First-principles data

Sr₂LuUO₆ in Fm3̄m by HSE -> theoretical band gap 3.74 eV
Mo₂RuRh₃Si₂ in I4mm by HSE -> theoretical band gap 0.00 eV
Cd₄Zn₂Se₅Te in P3m1 by PBE0 -> theoretical band gap 1.41 eV
C₂₂H₂₄Se₄ in P1̄ by DD-r2SCANH -> theoretical band gap 3.36 eV
NaCuTiS₃ in Pnma by HSE -> theoretical band gap 0.96 eV
CsK₂Mg₃H₉ in R3̄m by HSE -> theoretical band gap 3.68 eV
Cu₂RhO₂(SeO₄) in C2/c by HSE -> theoretical band gap 0.00 eV
PdInCl₆ in P1̄ by GAM -> theoretical band gap 0.00 eV
CuGePS in Pca2₁ by r2SCANh -> theoretical band gap 1.23 eV
CsRb₂Na₃Bi₂ in R3̄m by HSE -> theoretical band gap 0.50 eV
Fe2PdBr8 in C2/m by HSE -> theoretical band gap 2.40 eV
cobalt ditelluride in C2/m, (100) surface plane, 9.6 Å film by MS-PBEl -> theoretical band gap 0.00 eV; vs observed: bulk CoTe2 (Pnnm): band gap = 0 eV (a metal, no gap)
La10Bi8O27 in P1 by HSE -> theoretical band gap 2.23 eV
La₂Rh₃As in R3̄m by HSE -> theoretical band gap 0.00 eV
Bi₂S₂Te in I4/mmm by r2SCAN+D3(BJ) -> theoretical band gap 0.00 eV
half-Heusler ErNiSb in F-43m by r2SCAN+rVV10 (remark: 4f levels left out) -> theoretical band gap 0.38 eV